DFT results

DFT-r2SCAN gives Mg2In6Ga (C2/m) an ε_2 at 3 eV excluding the intraband (Drude) term of 5.2 and an ε_2 at 5 eV excluding the intraband (Drude) term of 1.1.

r2SCAN+D4 gives RuO2 (P42/mnm) a volume of 10.4 Å³/atom. As measured, it has a volume of 10.46 Å³/atom (diffraction).

DFT-r2SCAN gives LiBa2AgO4 (P4/mmm) a m_n* parallel to the (001) plane of 0.79 mₑ and a c-axis electron effective mass of 11 mₑ.

DFT-r2SCAN predicts that tetragonal CaMg₉Zn₂ (I4₁/amd) has a volume of 22.5 Å³/atom.

the study of a defect (r2SCAN+rVV10, against HSE06's band edges, with one trapped carrier's self-interaction removed) gives As on Se's site in MgIn2Se4 (I-4) an E_f(defect) at E_F = (E_V + E_C)/2 for the most favorable chemical potentials of 1.21 eV.

DFT-r2SCAN predicts that hexagonal Ba₃InO₉Pt₂ (P6₃/mmc) has a ρ × λ (worst axis) of 92.5 ×10⁻¹⁶ Ω m² and a spin polarisation of the current of -56 %.

r2SCAN+rVV10 predicts that PbIn2NpCl8 (P2/m) has a calculated electronic band gap of 0.83 eV.

DFT-r2SCAN predicts that triclinic Ba₃Mn₃N₅ (P1̄) has a bulk modulus of 75 GPa.

DFT-r2SCAN predicts that La2Pt3GaAl4 (P-4m2) has a gallium 4s occupation number per atom of 1.0, a barycentre of the filled part of the Ga 4s band referenced to the Fermi energy of -6.80 eV, a gallium 4p occupation number per atom of 2.3, a barycentre of the filled part of the Ga 4p band referenced to the Fermi energy of -3.28 eV, an aluminum 3p occupation number per atom of 2.1 and a barycentre of the filled part of the Al 3p band referenced to the Fermi energy of -3.20 eV.

DFT-r2SCAN gives orthorhombic Ni₂Si₃Y₃ (Cmcm) a ρ × λ (worst axis) of 45.8 ×10⁻¹⁶ Ω m².

DFT-r2SCAN predicts that rhombohedral Ca₃F₃Se (R3̄) has an energy above the convex hull of 92 meV/atom, a cohesive energy of 4.93 eV/atom and a crystallographic density D_x of 3.17 g/cm³.

DFT-r2SCAN predicts that La3Au2Sn4 (C2/m) has a heat of formation of -0.85 eV/atom.

r2SCAN+SOC predicts that a Sn substitutional on Sb (next to 4 Ga) in trigonal AlGa₂Sb₃ (P31m) (1 in 18) (remark: doubtful: it includes the strain energy of another functional's geometry) has a ΔE_sub of 0.68 eV.

SevenNet-0 (machine-learned potential) predicts that rhombohedral LaLiSTe (R3̄m) (+0.75% biaxial strain in the (10-10) plane) has a lowest q = 0 optical phonon frequency ν_opt (minus sign if imaginary) of 48.49 cm-1.

r2SCAN+rVV10 gives monoclinic F₉H₃Np (Cc) a neptunium 6d occupation number per atom of 1.3, an occupied Np 6d band center relative to the valence band maximum of -3.78 eV, a neptunium 5f occupation number per atom of 3.4, an occupied Np 5f band center relative to the valence band maximum of -2.11 eV, a hydrogen 1s occupation number per atom of 0.3 and an occupied H 1s band center relative to the valence band maximum of -6.42 eV.

HSE06 + spin-orbit coupling gives electron carriers in cubic ordered GaAs₀.₇₅P₀.₂₅ (P4̄3m) a maximum power factor divided by relaxation time at 300 K with a Seebeck coefficient magnitude of at least 100 μV/K of 13 ×10¹⁰ W/(m K² s).